Computed values

With r2SCAN meta-GGA, we obtain for Co4InGe3 in R3 a V/N of 13.2 Å3/atom. With r2SCAN meta-GGA, we obtain for K6Os3Nb3O12(BO3)4 in C2/m a V/N of 12.8 Å3/atom. Calculations on KRb3Pd2O4 in Cm with DFT (PBEsol) yield a V/N of 17.1 Å3/atom. With DFT (PBEsol), we obtain for YbAgGe in P-62m a V/N of 19.9 Å3/atom. Experimentally, it has a volume of 19.81 Å³/atom (diffraction). Calculations on RbY2TlS4 in P-6m2 with PET-OMAD-S (machine-learned potential) yield a V/N of 25.7 Å3/atom. Calculations on Zn6S5Te in C2 with r2SCAN meta-GGA yield a V/N of 20.9 Å3/atom. Calculations on TlInSiS4 in Pnma with r2SCAN+rVV10 yield a V/N of 26.4 Å3/atom. In the lab, it shows a volume of 26.02 Å³/atom (diffraction). With r2SCAN meta-GGA, we obtain for CoPtO3 in Cmmm a V/N of 10.6 Å3/atom.